First-principles data

Compound	Symmetry	Functional	Atomic volume [Å^3/atom]	expt.
α-quartz SiO2	P3221	LDA	12.2	volume 12.62 Å³/atom (diffraction)
Ba2IrAgC	P4/mmm	r2SCAN	26.7	-